Computed values

HSE06 predicts that the (010) face of Cu2CdGeS3Te (Cm, #8) (slab thickness = 7.9 Å) has a calculated electronic band gap of 2.42 eV.
r2SCAN+rVV10 shifted to the HSE06 gap gives AuIn5Te8 (C2, #5) a n at 589 nm along the indicatrix axis 31° from the crystallographic c axis of 3.48, a refractive index at 589 nm for light polarized at 31° to a of 3.61 and a n (E ∥ b, λ = 589 nm) of 3.86.
r2SCAN predicts that the (101) surface of Cd2SnGeP4 (I-4) (ending in half a plane of P over Cd, from the bulk band edges) has a surface electron affinity χ of 4.41 eV.
r2SCAN predicts that MnPdPt2 (P4/mmm) has a mean Mn Bader volume of 9.9 Å³, a mean Pd Bader volume of 14.8 Å³ and a mean Pt Bader volume of 17.4 Å³.
r2SCAN predicts that LiNpTi2O8 (C2/m, #12) has a Np 6d electron count per atom (filled states) of 1.7, an occupied Np 6d band center relative to the valence band maximum of -3.93 eV, a Np 5f electron count per atom (filled states) of 3.5, an occupied Np 5f band center relative to the valence band maximum of -2.50 eV, a Ti 3d electron count per atom (filled states) of 1.9 and an occupied Ti 3d band center relative to the valence band maximum of -2.99 eV.
r2SCAN+rVV10 predicts that Cs3ScNp2Te6 (C2/m, #12) has an E_f of -1.45 eV atom⁻¹.
PBEsol predicts that manganese aluminum germanide (Pmmn, #59) (parallel spins) has a V/N of 14.4 Å3/atom. As measured, MnAlGe (P4/nmm) has a volume of 15.15 Å³/atom (diffraction).
HSE06 gives Cs9AlTe2F8 (P-3m1) an E_f of -2.47 eV atom⁻¹.
r2SCAN gives Sc9Ga3O2 (P-3m1, #164) an incompressibility of 94 GPa.
HSE06 gives titanium monoxide (P1, #1) a calculated electronic band gap of 0.00 eV.
r2SCAN gives TiCo4Au (F-43m, #216) a crystal density of 10.5 g/cm3.
Boltzmann equation in PET-MAD, on a structure that the potential relaxed and DFT didn't predicts that Sr3HgHf2Zr2O12 (P1) (temperature: 300) has a mean phonon thermal conductivity κ_ph at 300 K from the Peierls-Boltzmann equation with a learned interatomic potential of 1.97 W/mK, a lattice thermal conductivity (LTC) along the highest-LTC direction, MLFF-based BTE, 300 K of 2.11 W/mK, a min. principal κ_L (300 K, BTE, MLIP) of 1.80 W/mK, a κ_L anisotropy (max/min) at 300 K from the phonon BTE with an ML potential of 1.17, an orientation-averaged phonon thermal conductivity at 300 K excluding phonon-isotope scattering (BTE with MLIP force constants) of 1.97 W/mK and a MLIP-BTE average phonon linewidth normalized by frequency at 300 K of 3.24 %.